First-principles data

Formula, Theory, Remark, Ratio of largest to smallest principal lattice thermal conductivity at room temperature from the phonon Boltzmann equation at the r²SCAN level, r2SCAN BTE phonon thermal conductivity κph in the direction of poorest heat conduction at room temperature [W/m·K], r2SCAN direction-averaged lattice thermal conductivity κL at room temperature [W/m·K], experiment
zircon gadolinium vanadate, Boltzmann equation in r2SCAN, without scattering by spins, 1.24, 7.51, 8.11, "thermal conductivity 12.3 W/(m K) (along c, 300 K, steady-state longitudinal heat flow)"